Crystal	Symmetry	System	lab value	Functional	Remark	Result
Ca2CeMoO6	P21/c	-	-	r2SCAN+U	-	energy above hull 63 meV/atom; density 5.12 g/cm³
Na₄VO₄	P1̄, no. 2	-	-	r2SCAN+U	-	electrons per atom (filled shells, V 3d) 3.1; band centre from the valence band top (filled shells, V 3d) -4.40 eV; electrons per atom (filled shells, O 2p) 5.1; band centre from the valence band top (filled shells, O 2p) -4.34 eV
Ti₂.₅Mn₂.₅Ge₃	P6₃/mcm, no. 193	substitutionally disordered alloy	-	r2SCAN meta-GGA	-	mixing energy 13.2 meV/atom; interaction parameter 0.084 eV per shared site; net spin moment 0.98 μB/atom; density 6.42 g/cm³; volume above Vegard's law 2.5 %
Pt₂PdGe	Fmmm, no. 69	lattice parameters set to Pt₂NiGe values	-	r2SCAN meta-GGA	-	computed band gap 0.0 eV
AgSiF₅	C2/c, no. 15	-	-	r2SCAN shifted to the HSE06 gap	-	onset of direct absorption at 1 per μm 6.03 eV; computed onset above band gap 0.91 eV; onset of direct absorption at 10 per μm 8.48 eV; direct absorption at 589 nm 0.00 per μm; efficiency of an ideal solar cell 0.5 μm thick by direct absorption 0.0 %
CaGaSb	Pnma	-	-	r2SCAN+rVV10 shifted to the HSE06 gap	-	refractive index at long wavelengths 4.07; electronic permittivity 16.5; refractive index at 589 nm 4.71; birefringence at long wavelengths 0.432; birefringence at 589 nm 0.951; onset of direct absorption at 1 per μm 0.82 eV
CaCl2-type platinic oxide	-	-	-	r2SCAN meta-GGA	-	electron Frohlich coupling 0.132; electron polaron binding 8.9 meV; mean longitudinal polar phonon 68 meV
BaPtSO₆	P312, no. 149	-	-	evGW@r2SCAN	-	computed smallest direct gap 4.952 eV
A15 wolfram	-	[110] axis strained uniaxially by +0.5%	-	GFN1-xTB (tight binding)	-	lowest optical phonon at the zone centre (negative if imaginary) 43.96 cm⁻¹
amorphous Hf₀.₄₆Al₀.₂₆La₀.₁₅Zr₀.₁₃O₁.₀₁N₀.₅₂	-	-	-	r2SCAN+rVV10	a learned potential made the glass	electronic dielectric constant 4.86; static dielectric constant 21.1
TlSrCrF6	Imma	-	-	r2SCAN+U	-	nearest neighbours (Cr–F) 1.89 Å; nearest neighbours (Sr–F) 2.37 Å; nearest neighbours (Tl–F) 2.79 Å
tetragonal perovskite monostrontium ruthenate	I4/mcm, no. 140	-	SrRuO3 (orthorhombic perovskite, Pnma): bulk modulus 192 GPa (powder, 300 K, high-pressure XRD equation of state)	r2SCAN meta-GGA	-	bulk modulus 189 GPa
NaLi₂CrO₄	I4̄2m, no. 121	pressure: 2.5 GPa	-	HSE06 hybrid DFT	-	largest spin moment on one atom 0.982 μB
ScMg₃Pd₂	Fd3̄m, no. 227	-	-	r2SCAN meta-GGA	-	interband ε2 (3 eV) 11; interband ε2 (5 eV) 5.5
La2FeCo3	Cm	-	-	r2SCAN meta-GGA	-	states at the Fermi level per eV per atom of its element (La 5d) 0.38; states at the Fermi level per eV per atom of its element (La 4f) 0.066; states at the Fermi level per eV per atom of its element (Fe 3d) 0.53; states at the Fermi level per eV per atom of its element (Co 3d) 0.54
YFeB	P4/nmm, no. 129	-	-	PBEsol+DMFT	doubtful: the result may owe much to the strain of another method's geometry	largest lasting moment of a d shell in the paramagnet 0.763 μB; mass enhancement of the quasiparticles 1.704
In₃AuSb₄	I4̄2m, no. 121	lattice parameters set to In₃GaSb₄ values	-	HSE06 hybrid DFT	-	density of states within about 0.2 eV of the Fermi level 0.533 states/eV per atom
clausthalite (lead monoselenide)	-	-	-	r2SCAN+rVV10	-	isochoric specific heat at 298 K 0.172 J/(g K)
LaMg₂VN₄	P3₁21, no. 152	temperature: 300, mass of: V, mass: 92.9	-	Boltzmann equation in PET-MAD, on a structure that the potential relaxed and DFT didn't, with V's mass set to 92.9	-	share of the lattice thermal conductivity that is tunnelling between modes at 300 K by the Boltzmann equation in a learned potential, with one element's mass changed 20.54 %; share of the heat-carrying phonons' scattering that is by four-phonon collisions at 300 K by the Boltzmann equation in a learned potential, with one element's mass changed 6.4 %; free path beyond which half of the heat is carried at 300 K by the Boltzmann equation in a learned potential, with one element's mass changed 14.3 nm; lattice thermal conductivity along a at 300 K by the Boltzmann equation in a learned potential, with one element's mass changed 2.21 W/(m K); lattice thermal conductivity along b at 300 K by the Boltzmann equation in a learned potential, with one element's mass changed 2.21 W/(m K); lattice thermal conductivity along c at 300 K by the Boltzmann equation in a learned potential, with one element's mass changed 2.52 W/(m K)
Zr impurity at the Ti site of the Ti₅Si₃(101̄1)/Si(001) heterointerface	-	1.69×10¹⁴/cm²	-	HSE06 hybrid DFT	the contact is strongly strained; an idealized interface; the same calculation in r2SCAN failed its lab check	energy relative to the main interface site (in place of Ti, in the first atomic layer of Ti5Si3) 0.00 eV; energy relative to the main interface site (in place of Ti, in the interior of Ti5Si3) 0.31 eV
K₃BS₃	P2₁/c, no. 14	-	-	r2SCAN+rVV10	-	bulk modulus 21 GPa
K₂CeCl₈	C2/m, no. 12	-	-	r2SCAN+rVV10	-	volume 33 Å³ per atom
FeAsS	P21/c	F on S's site, in the growth that favours it most	-	r2SCAN with HSE06 band edges	-	formation energy with Fermi level at valence band top (charge +1) 1.73 eV; formation energy with Fermi level at valence band top (charge 0) 2.20 eV; formation energy with Fermi level at valence band top (charge -1) 3.48 eV; formation energy with Fermi level at valence band top (charge -2) 4.92 eV; formation energy with Fermi level at valence band top (charge -3) 6.59 eV
Na₂CrHfS₄	P2/m, no. 10	-	-	HSE06 hybrid DFT	-	computed least direct gap 0.94 eV